DFT results

r2SCAN gives Al2CNOSc (R-3m) a bulk modulus of 192 GPa.
r2SCAN predicts that the Ni-Pt-Cu compound Ni3Pt2Cu3 (Pmmm) has a bulk modulus of 204 GPa.
r²SCAN+rVV10 predicts that the magnesium tin telluride MgSn3Te4 (P4/mmm) has a bulk modulus of 47 GPa.
r2SCAN gives the yttrium platinum aluminum silicide Y2Pt4Al3Si (P-4m2) a bulk modulus of 148 GPa.
r2SCAN gives the Sc-Mn-Al compound Sc4MnAl3 (Pmmm) a bulk modulus of 77 GPa.
SevenNet-l3i5 (machine-learned potential) predicts that the barium uranium copper sulfide Ba2UCuS6 (Fm-3m) has a bulk modulus of 64 GPa.
r2SCAN gives the La-Co-Ni compound La3Co7Ni2 (R-3m) a bulk modulus of 104 GPa.
PET-OMat-S (machine-learned potential) predicts that CaAl2As2 (R-3m) has a bulk modulus of 57 GPa.
PET-OMat-S+D3(BJ) (machine-learned potential) predicts that In2Ga2SSe3 (Pm) has a bulk modulus of 30 GPa.
r²SCAN+rVV10 predicts that the Ti-Nb compound TiNb2 (Fmmm) has a bulk modulus of 152 GPa.
r2SCAN gives the zirconium nickel germanide Zr4NiGe (I422) a bulk modulus of 122 GPa.
r2SCAN gives the barium palladium platinum oxide BaPdPtO6 (P312) a bulk modulus of 94 GPa.
r2SCAN predicts that the rubidium gold oxide RbAuO2 (Cmcm) has a bulk modulus of 32 GPa.
r2SCAN gives the beryllium cadmium zinc phosphide BeCdZn2P4 (P21) a bulk modulus of 74 GPa.
r2SCAN gives the Ca-Mg-Sn compound CaMgSn (Pnma) a bulk modulus of 44 GPa.
r2SCAN predicts that Ca(OH)2 (P21/c) has a bulk modulus of 56 GPa. When Ca(OH)2 (trigonal portlandite (brucite group), P-3m1) is measured, the bulk modulus is 32.4 GPa (single crystal, Brillouin spectroscopy).
r2SCAN predicts that the erbium silicide Er5Si3 (P63/mcm) has a bulk modulus of 80 GPa.
r2SCAN gives HfNiIr (P63/mmc) a bulk modulus of 234 GPa.
r²SCAN+rVV10 predicts that the barium strontium iridium silicide BaSrIr2Si2 (P4mm) has a bulk modulus of 41 GPa.
r2SCAN gives the Fe-Al-Sn compound FeAlSn (I4mm) a bulk modulus of 125 GPa.
PBEsol gives HfO4Si (I-4m2) a bulk modulus of 113 GPa.
r2SCAN predicts that the strontium bismuth gallium oxide SrBiGaO4 (Cmcm) has a bulk modulus of 84 GPa.
r2SCAN predicts that YMg2 (I4/mmm) has a bulk modulus of 41 GPa.
r2SCAN gives the dysprosium hafnium oxide Dy2HfO5 (C2/c) a bulk modulus of 134 GPa.